MgHfIr2 [Fm-3m, no. 225] | r²SCAN | lowest zone-center optical phonon frequency (negative if imaginary) 159.2 1/cm | average linear thermal expansion coefficient at room temperature 7.041 ×10⁻⁶ K⁻¹ | macroscopic Grüneisen parameter at room temperature 1.790 | constant-pressure heat capacity (Cp) at room temperature 94.28 J/(mol K) | entropy at 298.15 K 129.40 J/(mol K)
La3V2N6 [I4/mmm, no. 139] | r2SCAN, quasi-harmonic to first order, at constant pressure, with the electrons' part, if any | CP (r²SCAN, T = 300 K) 224 J/(mol K)
Ti5Al2C3 MAX phase | r²SCAN | S_vib(50 K) 4 J/(mol K) | S_vib(100 K) 28 J/(mol K) | S_vib(200 K) 100 J/(mol K) | S_vib(298 K) 168 J/(mol K) | S_vib(600 K) 316 J/(mol K) | S_vib(1000 K) 438 J/(mol K)
CuNi3Pd2Te8 [R3m, no. 160] | r²SCAN | E_above_hull 12 meV atom⁻¹ | energy of cohesion 3.40 eV per atom | density of states at the Fermi level 0.56 per eV per atom | Sommerfeld parameter γ from the bare DOS at EF 18.6 mJ/(mol K²) | density 7.46 g/cm3 | heat of formation with spin-orbit effects included -0.237 eV per atom
LaY2Mg3Rh2Pt [Amm2, no. 38] | r²SCAN | E_above_hull 8 meV atom⁻¹ | energy of cohesion 4.52 eV per atom | density of states at the Fermi level 0.58 per eV per atom | Sommerfeld parameter γ from the bare DOS at EF 12.33 mJ/(mol K²) | density 6.80 g/cm3 | heat of formation with spin-orbit effects included -0.752 eV per atom
RuPtAgAl3 [Amm2, no. 38] | PBEsol+DMFT | Sommerfeld parameter γ 8.214 mJ/(mol K²)
ZrRu2P2 [I4/mmm, no. 139] | r²SCAN | E_above_hull 63 meV atom⁻¹ | energy of cohesion 5.94 eV per atom | density of states at the Fermi level 0.34 per eV per atom | Sommerfeld parameter γ from the bare DOS at EF 3.95 mJ/(mol K²) | density 8.08 g/cm3
PuB2C [R-3m] | r²SCAN | E_above_hull 0.0 meV atom⁻¹ | energy of cohesion 6.32 eV per atom | density of states at the Fermi level 0.63 per eV per atom | Sommerfeld parameter γ from the bare DOS at EF 5.88 mJ/(mol K²) | density 10.04 g/cm3 | heat of formation with spin-orbit effects included -0.526 eV per atom [experiment: Sommerfeld coefficient 14 mJ/(mol K²) (at low temperatures, by relaxation calorimetry, on a polycrystal)]
monoclinic Gd2O3 [C2/m, no. 12] | r²SCAN | CV at 50 K 22.5 J/(mol K) | CV at 100 K 51.0 J/(mol K) | CV at 200 K 87.5 J/(mol K) | CV at 298 K 104.0 J/(mol K) | CV at 600 K 119.0 J/(mol K) | CV at 1000 K 122.5 J/(mol K) [experiment: heat capacity 106.7 J/(mol K) (monoclinic, 298 K)]
B2 RuAl, (110) plane strained biaxially by -1.6% | PBEsol+DMFT | Sommerfeld parameter γ 4.352 mJ/(mol K²)
SrYSnSb3 [P-3m1, no. 164] | PET-MAD, harmonic, at constant volume, on a structure that the potential relaxed and DFT didn't | harmonic heat capacity at 298 K by a learned potential 145.8 J/(mol K)
Sc2Zr2Zn [I4/mmm] | r²SCAN | E_above_hull 50 meV atom⁻¹ | energy of cohesion 4.31 eV per atom | density of states at the Fermi level 1.03 per eV per atom | Sommerfeld parameter γ from the bare DOS at EF 12.10 mJ/(mol K²) | density 5.19 g/cm3
GaHfSbO6 [Pna21] | PET-MAD, harmonic, on a structure that the potential relaxed and DFT didn't | upper edge divided by lower edge of the lowest-frequency gap in the phonon spectrum computed with a machine-learning force field (1 without a gap) 1 | zero-point energy from a machine-learned potential 73.2 meV atom⁻¹ | MLIP vibrational entropy S_vib at 298 K 153.0 J/(mol K)
BiCmRu2O7 [Imma] | r²SCAN | E_above_hull 9 meV atom⁻¹ | energy of cohesion 5.26 eV per atom | density of states at the Fermi level 0.17 per eV per atom | Sommerfeld parameter γ from the bare DOS at EF 0.48 ×10⁻⁴ k_B/K per atom | density 9.26 g/cm3 | total magnetization 0.00 μB per formula unit
La3Al2Si3 [Cmcm, no. 63] | r²SCAN | E_above_hull 89 meV atom⁻¹ | energy of cohesion 4.79 eV per atom | density of states at the Fermi level 0.42 per eV per atom | Sommerfeld parameter γ from the bare DOS at EF 7.92 mJ/(mol K²) | density 4.77 g/cm3
Sr4FePtO8 [Cmmm, no. 65] | r2SCAN+U | S_vib(50 K) 25 J/(mol K) | S_vib(100 K) 98 J/(mol K) | S_vib(200 K) 241 J/(mol K) | S_vib(298 K) 350 J/(mol K) | S_vib(600 K) 573 J/(mol K) | S_vib(1000 K) 746 J/(mol K)
Nb [Fddd, no. 70] | PBEsol+DMFT | Sommerfeld parameter γ 3.157 mJ/(mol K²) [experiment: Nb (Im-3m): Sommerfeld coefficient 7.9 mJ/(mol K²) (low-temperature calorimetry)]
V2Te3 [R-3c] | r²SCAN | E_above_hull 27 meV atom⁻¹ | energy of cohesion 3.78 eV per atom | density of states at the Fermi level 0.74 per eV per atom | Sommerfeld parameter γ from the bare DOS at EF 8.80 mJ/(mol K²) | density 6.39 g/cm3 | heat of formation with spin-orbit effects included -0.549 eV per atom
millerite (NiS) [R3m] | r²SCAN | E_above_hull 32 meV atom⁻¹ | energy of cohesion 4.26 eV per atom | density of states at the Fermi level 0.38 per eV per atom | Sommerfeld parameter γ from the bare DOS at EF 1.78 mJ/(mol K²) | density 5.43 g/cm3 [experiment: cohesive energy 4.12 eV per atom (millerite), density 5.3 g/cm³ (millerite); NiS (nickel arsenide structure, P63/mmc): Sommerfeld coefficient 7.12 mJ/(mol K²) (metallic phase stabilised by non-stoichiometry)]
Pd3AuSb8 (0001) surface [R-3, no. 148], film thickness 11.3 Å | PBEsol+DMFT | Sommerfeld parameter γ 14.23 mJ/(mol K²)
FePt5As [P4/mmm] | r²SCAN | E_above_hull 18 meV atom⁻¹ | energy of cohesion 5.43 eV per atom | density of states at the Fermi level 0.23 per eV per atom | Sommerfeld parameter γ from the bare DOS at EF 3.78 mJ/(mol K²) | density 16.79 g/cm3 | heat of formation with spin-orbit effects included -0.262 eV per atom
Ba3V2O7 [I4/mmm] | PBEsol+DMFT | Sommerfeld parameter γ 24.17 mJ/(mol K²)
K3MoO3(PO4) [C2/m] | r²SCAN | S_vib(50 K) 30 J/(mol K) | S_vib(100 K) 92 J/(mol K) | S_vib(200 K) 202 J/(mol K) | S_vib(298 K) 283 J/(mol K) | S_vib(600 K) 458 J/(mol K) | S_vib(1000 K) 601 J/(mol K)
La3FeIn [Pm-3m, no. 221] | PBEsol+DMFT | Sommerfeld parameter γ 16.620 mJ/(mol K²)